Calculated properties

Co5Fe3Si6 (P-1, #2) by DFT-r2SCAN -> volume 10.5 Å³ per atom
Be4MnSi (F-43m, #216) by DFT-r2SCAN -> volume 8.6 Å³ per atom
AlAs2B (P-4m2, #115) by DFT-r2SCAN -> volume 18.2 Å³ per atom
GaNaS (C2/m, #12) by DFT-r2SCAN -> volume 21.8 Å³ per atom
Hf4CuSi4 (C2/m) by DFT-PBE -> volume 16.6 Å³ per atom [measured: volume = 16.43 Å³/atom (296 K, diffraction)]
ordered Sr0.2Ca0.8O (I4/m, #87) by DFT-HSE06 -> volume 14.5 Å³ per atom
1T-S2Ti (P-3m1, #164) by vdW-DF-cx -> volume 18.3 Å³ per atom [measured: volume = 19.14 Å³/atom (diffraction)]
fluorite-type AuIn2 by RPBE -> volume 26.5 Å³ per atom [measured: volume = 22.91 Å³/atom (diffraction)]
CCuLa (C2/m, #12) by r²SCAN+rVV10 -> volume 18.6 Å³ per atom
Al2PSiSr (P3m1, #156) by DFT-r2SCAN -> volume 21.9 Å³ per atom
BeS2Zn (P3m1, #156) by DFT-PBE -> volume 17.3 Å³ per atom
lucabindiite (As4ClKO6) by r²SCAN+rVV10 -> volume 17.3 Å³ per atom [measured: volume = 17.68 Å³/atom (diffraction)]
hcp Sc by DFT-r2SCAN -> volume 25.0 Å³ per atom [measured: volume = 24.97 Å³/atom (diffraction)]
Ta2MnFe5B2 (P4/mbm) by DFT-PBE -> volume 10.9 Å³ per atom
AsNb3Te3 (P6_3/m, #176) by r²SCAN+rVV10 -> volume 24.0 Å³ per atom
ordered CdSe0.75S0.25 (Cm, #8) by PET-OMAD-S (machine-learned potential) -> volume 27.3 Å³ per atom